Computed values

When trigonal Sc₃As₂S (P3̄m1, No. 164) is calculated with hybrid DFT (HSE06), the density of states within about 0.2 eV of the Fermi energy is 0.238 states/eV per atom.
We ran DFT (r2SCAN) on Ni3P (P42/n) and found that its modulus of rigidity is 59.2 GPa, its modulus of elasticity in tension is 163 GPa, its Poisson's ratio ν is 0.38, its density is 8.06 g/cm3, its bulk modulus (K) is 220 GPa and its universal elastic anisotropy index is 0.43. As measured, Ni3P (I-4) has a density of 7.9 g/cm³ (pycnometry) and a bulk modulus of 195 GPa (295 K, synchrotron XRD in a diamond anvil cell with neon).
We ran rev-vdW-DF2 on triclinic Hf₂Ti₂Te₃S₃Se₂ (P1, No. 1) and found that its average bond length from Te to its 3 closest atoms is 2.839 angstrom.
When tetragonal intermetallic Hf₂Pd₂GaBi (I4̄2d, No. 122) is calculated with DFT (r2SCAN), the modulus of rigidity is 54.5 GPa, the modulus of elasticity in tension is 143 GPa, the Poisson's ratio ν is 0.31, the density is 11.3 g/cm3, the bulk modulus (K) is 127 GPa and the universal elastic anisotropy index is 0.28.
We ran hybrid DFT (HSE06) on F on O's site in AgInW2O8 (P2/c) (site 4g at 0.37 0.4 0.45) (remark: further charges may be stable) and found that its (0/+) donor level above the valence band is 2.70 eV and its donor ionization energy (0/+) is 0.82 eV.
When Mg4PdZn2 (R-3m) is calculated with MS2, the density of states within about 0.2 eV of the Fermi energy is 0.305 states/eV per atom.
We ran r²SCAN with HSE06 band edges on the point defect Cl(O) in monoclinic barium indium oxide (BaIn₂O₄) (P2₁/c, No. 14) (site 4e at 0.09 0.69 0.45, in the growth that favours it most) (remark: further charges may be stable) and found that its defect formation energy ΔH_D,q (q = 0, E_F = E_V) is 2.22 eV.
We ran DFT (r2SCAN) on WZ InAs (+2% uniaxial strain along [11-20], other dimensions held) and found that its lowest ω_opt(Γ) (< 0 if imaginary) is 42.82 cm-1.
We ran DFT (r2SCAN) on orthorhombic Rh₅Ge₂As (Pbam, No. 55) and found that its Fermi-level density of states is 0.40 per eV per atom.
When Sc2Hf2CoIrCu2 (P-4m2) is calculated with DFT (PBEsol), the density of states within about 0.2 eV of the Fermi energy is 0.727 states/eV per atom.
We ran DFT (r2SCAN) on monoclinic palladium telluride (Pd₅Te) (C2/m, No. 12) and found that its interband imaginary permittivity ε″ at 0.5 eV is 89, its interband imaginary permittivity ε″ at 0.75 eV is 62, its interband imaginary permittivity ε″ at 1 eV is 45, its interband imaginary permittivity ε″ at 1.25 eV is 34, its interband imaginary permittivity ε″ at 1.5 eV is 27 and its interband imaginary permittivity ε″ at 2 eV is 18.
When Mg2GaSbN4 (Pmn21) (at 300 K) is calculated with DFT (r2SCAN), the κ_L ∥ a (within one 100 nm grain) is 28 W/(m·K), the b-axis lattice thermal conductivity of a single 100 nm grain is 12 W/(m·K) and the grain-interior phonon thermal conductivity parallel to c at 100 nm grain size is 20 W/(m·K).
We ran hybrid DFT (HSE06) on tetragonal Ce₂Cu₂O₂TeSe (P4mm, No. 99) and found that its computed lowest direct bandgap is 2.23 eV.
When monoclinic Ge₅F₁₂ (P2₁/c, No. 14) is calculated with r²SCAN+rVV10, the minimum germanium–fluorine bond distance d_min is 1.76 angstrom.
We ran PBEsol, Reuss's bound at 300 K on B2 NiAl (Pm-3m) and found that its PBEsol-calculated K_Reuss at room temperature is 164.7 GPa. Experimentally, it has a bulk modulus of 166 GPa.
When the (001) surface plane of monoclinic lithium barium niobium nitride (Li₃Ba₂NbN₄) (C2/c, No. 15) (4.8 Å film) is calculated with DFT (PBEsol), the surface IP is 2.56 eV.
When a trigonal magnesium antimonide (0001)/orthorhombic tin monosulfide (100) stack is calculated with r²SCAN+rVV10 with HSE06 band edges, the VBO (Mg₃Sb₂ relative to SnS) is 1.12 eV and the CBO (Mg₃Sb₂ relative to SnS) is 0.40 eV.
When Sr3Mg2Au4Ga2 (P-3m1) is calculated with DFT (r2SCAN), the density of states at the Fermi level with spin-orbit coupling is 0.53 per eV per atom.
We ran r²SCAN+U on orthorhombic PbCu₃TeO₇ (Pnma, No. 62) and found that its Weiss constant θ is -37 K.
We ran r²SCAN+U on monoclinic CuSc₂B₄O₁₀ (P2₁/c, No. 14) and found that its ΔH_f is -2.87 eV atom⁻¹.
When Ti on V's site in RbVO(P2O7) (P21/c) is calculated with hybrid DFT (HSE06), the (0/+) donor level above the valence band is 1.18 eV, the donor ionization energy (0/+) is 2.31 eV, the acceptor ionization energy (-/0) is 1.59 eV and the (-/0) acceptor level below the conduction band is 1.90 eV.
We ran r²SCAN+rVV10 on triclinic C₂₄H₃₀Cl₂N₆Pd (P1̄, No. 2) and found that its n(N 2p) per atom summed over filled states is 3.3, its centroid of the occupied N 2p PDOS (E_VBM = 0) is -5.08 eV, its n(H 1s) per atom summed over filled states is 0.7, its centroid of the occupied H 1s PDOS (E_VBM = 0) is -5.48 eV, its n(Pd 4d) per atom summed over filled states is 8.8 and its centroid of the occupied Pd 4d PDOS (E_VBM = 0) is -1.51 eV.
When holes in monoclinic barium strontium oxide (Ba₅SrO₆) (C2/m, No. 12) is calculated with r²SCAN+SOC, the max. power factor/τ (T = 300 K) is 30 ×10¹⁰ W/(m K² s), the max. power factor/τ (T = 600 K) is 53 ×10¹⁰ W/(m K² s) and the max. power factor/τ (T = 900 K) is 63 ×10¹⁰ W/(m K² s).
We ran r²SCAN+rVV10 on rhombohedral ordered Mg₀.₅Zn₀.₅Te (R3m, No. 160) and found that its highest phonon frequency ω_max is 296 cm-1, its highest LO phonon frequency at Γ is 296 cm-1, its average phonon frequency is 144 cm-1, its Debye temperature from the first moment of the phonon density of states is 277 K, its widest phononic band gap is 63 cm-1 and its E_ZPE is 26.9 meV per atom.